DFT results

Task: estimate the DFT-r2SCAN result for Ca<sub>2</sub>Ir<sub>3</sub>Ge<sub>5</sub> (Ibam, No. 72).
Answer: formation energy relative to the convex hull 3 meV atom⁻¹, cohesive energy E<sub>c</sub> 5.13 eV per atom, density of states at the Fermi energy 0.34 per eV per atom, γ<sub>bare</sub> 8.1 mJ/(mol K²), D<sub>calc</sub> 9.36 g/cm3 and formation energy E<sub>f</sub> calculated with spin–orbit coupling (SOC) -0.622 eV per atom

Q: What does r²SCAN+rVV10 give for NaBC6H3F5 (P21)?
A: The phonon entropy S<sub>ph</sub>(50 K) is 32 J/(mol K), the phonon entropy S<sub>ph</sub>(100 K) is 78 J/(mol K), the phonon entropy S<sub>ph</sub>(200 K) is 163 J/(mol K), the phonon entropy S<sub>ph</sub>(298 K) is 235 J/(mol K), the phonon entropy S<sub>ph</sub>(600 K) is 411 J/(mol K) and the phonon entropy S<sub>ph</sub>(1000 K) is 576 J/(mol K).

Q: What does DFT-r2SCAN give for CaCo<sub>4</sub>B (P6/mmm, No. 191)?
A: The formation energy relative to the convex hull is 118 meV atom⁻¹, the cohesive energy E<sub>c</sub> is 4.57 eV per atom, the density of states at the Fermi energy is 1.06 per eV per atom, the γ<sub>bare</sub> is 15.00 mJ/(mol K²) and the D<sub>calc</sub> is 6.30 g/cm3.

Q: What does r²SCAN with the coupling to phonons give for La<sub>3</sub>Ni<sub>2</sub>B<sub>2</sub>N<sub>3</sub> (I4/mmm, No. 139)?
A: The r2SCAN Sommerfeld coefficient is 11.96 mJ/(mol K²).
Experimentally, it has a Sommerfeld coefficient of 26 mJ/(mol K²) (roughly, with some nitrogen vacancies, from the low-temperature heat capacity, on a polycrystal).

Q: What does DFT-r2SCAN give for YbIn (Pm-3m, No. 221)?
A: The cohesive energy E<sub>c</sub> is 2.83 eV per atom, the density of states at the Fermi energy is 0.77 per eV per atom, the γ<sub>bare</sub> is 3.62 mJ/(mol K²), the D<sub>calc</sub> is 8.91 g/cm3 and the formation energy E<sub>f</sub> calculated with spin–orbit coupling (SOC) is -0.625 eV per atom.

Task: estimate the DFT-r2SCAN result for Cu<sub>8</sub>AgAl<sub>4</sub> (Pmm2, No. 25).
Answer: formation energy relative to the convex hull 104 meV atom⁻¹, cohesive energy E<sub>c</sub> 3.83 eV per atom, density of states at the Fermi energy 0.24 per eV per atom, γ<sub>bare</sub> 7.3 mJ/(mol K²) and D<sub>calc</sub> 6.98 g/cm3

Q: What does DFT-r2SCAN give for Y<sub>4</sub>SbS<sub>2</sub> (Cmcm, No. 63)?
A: The formation energy relative to the convex hull is 10 meV atom⁻¹, the cohesive energy E<sub>c</sub> is 5.27 eV per atom, the density of states at the Fermi energy is 0.32 per eV per atom, the γ<sub>bare</sub> is 5.32 mJ/(mol K²), the D<sub>calc</sub> is 5.18 g/cm3 and the formation energy E<sub>f</sub> calculated with spin–orbit coupling (SOC) is -1.711 eV per atom.

Task: estimate the r²SCAN+rVV10 result for InGeAsS (P3m1, No. 156).
Answer: isochoric molar heat capacity at 50 K 31.6 J/(mol K), isochoric molar heat capacity at 100 K 59.2 J/(mol K), isochoric molar heat capacity at 200 K 84.8 J/(mol K), isochoric molar heat capacity at 298 K 92.4 J/(mol K), isochoric molar heat capacity at 600 K 98.0 J/(mol K) and isochoric molar heat capacity at 1000 K 99.2 J/(mol K)

Task: estimate the DFT-r2SCAN result for Sc<sub>4</sub>Pd<sub>2</sub>Ag (R-3m, No. 166).
Answer: formation energy relative to the convex hull 84 meV atom⁻¹, cohesive energy E<sub>c</sub> 4.42 eV per atom, density of states at the Fermi energy 0.74 per eV per atom, γ<sub>bare</sub> 12.18 mJ/(mol K²) and D<sub>calc</sub> 5.87 g/cm3

Q: What does DFT-r2SCAN give for Ba<sub>14</sub>SrIr (Imm2, No. 44)?
A: The formation energy relative to the convex hull is 88 meV atom⁻¹, the cohesive energy E<sub>c</sub> is 2.34 eV per atom, the density of states at the Fermi energy is 0.83 per eV per atom, the γ<sub>bare</sub> is 31.2 mJ/(mol K²), the D<sub>calc</sub> is 3.78 g/cm3 and the formation energy E<sub>f</sub> calculated with spin–orbit coupling (SOC) is 0.004 eV per atom.

Task: estimate the DFT-PBEsol result for BaPbTe<sub>2</sub> (R-3m, No. 166).
Answer: lowest ω<sub>opt</sub>(Γ) (< 0 if imaginary) 48.49 cm^-1, mean coefficient of linear thermal expansion at T = 300 K 16.17 ×10⁻⁶ K⁻¹, Gruneisen gamma at 300 K 1.681, isobaric heat capacity at 300 K 101.00 J/(mol K) and third-law entropy at 298.15 K 209.68 J/(mol K)

Task: estimate the first-order quasi-harmonic phonons in HSE06 (with r²SCAN's k-mesh correction) result for wurtzite SiC.
Answer: HSE06 direction-averaged linear CTE at 300 K 2.1 ×10⁻⁶ K⁻¹, mean α<sub>L</sub> (HSE06, 300–1000 K) 3.9 ×10⁻⁶ K⁻¹, HSE06 Grüneisen parameter γ at 300 K 0.69, thermal pressure coefficient γ<sub>V</sub> at 300 K calculated with HSE06 1.47 MPa/K, HSE06 bulk modulus (Reuss average) at 300 K 227.5 GPa and heat capacity at constant pressure at 300 K by HSE06 26.6 J/(mol K)
Experimentally, SiC (alpha, P63mc) has a heat capacity of 26.8 J/(mol K) (ceramic, 298 K, sintered, drop calorimeter). Experimentally, SiC (phase not stated) has a linear thermal expansion coefficient of 4.5 10⁻⁶/K (nominal average), a Grüneisen parameter of 0.76 (high-temperature value, thermal expansion) and a bulk modulus of 217 GPa (ceramic, hot-pressed).

Task: estimate the DFT-r2SCAN result for YHg<sub>2</sub> (P6/mmm, No. 191).
Answer: formation energy relative to the convex hull 8 meV atom⁻¹, cohesive energy E<sub>c</sub> 2.18 eV per atom, density of states at the Fermi energy 0.52 per eV per atom, γ<sub>bare</sub> 3.72 mJ/(mol K²), D<sub>calc</sub> 11.38 g/cm3 and formation energy E<sub>f</sub> calculated with spin–orbit coupling (SOC) -0.576 eV per atom

Task: estimate the DFT-r2SCAN result for PtSn with In on 3 of 10 Sn sites.
Answer: ΔV/V on formation from the elements -4.49 %, heat of formation -0.667 eV/atom and E(compound) − E(competing phases) -0.021 eV/atom

Task: estimate the DFT-r2SCAN result for AuSn2 with Bi on 8 of 16 Sn sites.
Answer: ΔV/V on formation from the elements -1.51 %, heat of formation -0.0967 eV/atom and E(compound) − E(competing phases) 0.032 eV/atom

Task: estimate the DFT-r2SCAN result for co-substituted Cu<sub>4</sub>Al (Pt on 2/16 Cu sites, Pb on 1/4 Al sites) (remark: it fails the test of stability).
Answer: ΔV/V on formation from the elements -2.32 %, heat of formation -0.108 eV/atom and E(compound) − E(competing phases) 0.17 eV/atom

Task: estimate the DFT-r2SCAN result for SrScSi<sub>4</sub>N<sub>7</sub> (P6<sub>3</sub>mc, No. 186).
Answer: phonon entropy S<sub>ph</sub>(50 K) 6 J/(mol K), phonon entropy S<sub>ph</sub>(100 K) 32 J/(mol K), phonon entropy S<sub>ph</sub>(200 K) 100 J/(mol K), phonon entropy S<sub>ph</sub>(298 K) 168 J/(mol K), phonon entropy S<sub>ph</sub>(600 K) 337 J/(mol K) and phonon entropy S<sub>ph</sub>(1000 K) 488 J/(mol K)

Q: What does r²SCAN+rVV10 give for BiSn<sub>4</sub>Se<sub>5</sub> (I4, No. 79)?
A: The formation energy relative to the convex hull is 85 meV atom⁻¹, the cohesive energy E<sub>c</sub> is 3.36 eV per atom, the density of states at the Fermi energy is 0.30 per eV per atom, the γ<sub>bare</sub> is 7.0 mJ/(mol K²), the D<sub>calc</sub> is 6.54 g/cm3 and the formation energy E<sub>f</sub> calculated with spin–orbit coupling (SOC) is -0.365 eV per atom.

Q: What does PBEsol+DMFT give for TiWGe<sub>2</sub>Si<sub>2</sub> (F222, No. 22)?
A: The Sommerfeld parameter γ is 4.632 mJ/(mol K²).

Q: What does DFT-r2SCAN give for Ag<sub>2</sub>CuS<sub>2</sub> (Immm, No. 71)?
A: The formation energy relative to the convex hull is 81 meV atom⁻¹, the cohesive energy E<sub>c</sub> is 3.22 eV per atom, the density of states at the Fermi energy is 0.35 per eV per atom, the γ<sub>bare</sub> is 4.15 mJ/(mol K²) and the D<sub>calc</sub> is 5.73 g/cm3.

Q: What does PBEsol+DMFT give for WVS2Se2 (P-6m2)?
A: The Sommerfeld parameter γ is 13.614 mJ/(mol K²).

Q: What does r²SCAN+U give for LaVO<sub>3</sub> (P2<sub>1</sub>/c, No. 14)?
A: The bulk modulus K<sub>0</sub> in the static approximation is 177 GPa, the bulk modulus K at T = 0 K is 172 GPa, the bulk modulus K at T = 300 K is 166 GPa, the isobaric heat capacity at 300 K is 102.5 J/(mol K) and the gravimetric heat capacity (T = 300 K) is 0.430 J g⁻¹ K⁻¹.

Task: estimate the r²SCAN+rVV10 result for YSn2Bi (P4/mmm).
Answer: formation energy relative to the convex hull 164 meV atom⁻¹, cohesive energy E<sub>c</sub> 3.86 eV per atom, density of states at the Fermi energy 0.42 per eV per atom, γ<sub>bare</sub> 3.96 mJ/(mol K²), D<sub>calc</sub> 8.21 g/cm3 and formation energy E<sub>f</sub> calculated with spin–orbit coupling (SOC) -0.400 eV per atom

Task: estimate the DFT-r2SCAN result for TiNi<sub>2</sub>ZnAl<sub>4</sub> (I4/mmm, No. 139).
Answer: formation energy relative to the convex hull 31 meV atom⁻¹, cohesive energy E<sub>c</sub> 4.26 eV per atom, density of states at the Fermi energy 0.49 per eV per atom, γ<sub>bare</sub> 9.20 mJ/(mol K²) and D<sub>calc</sub> 5.20 g/cm3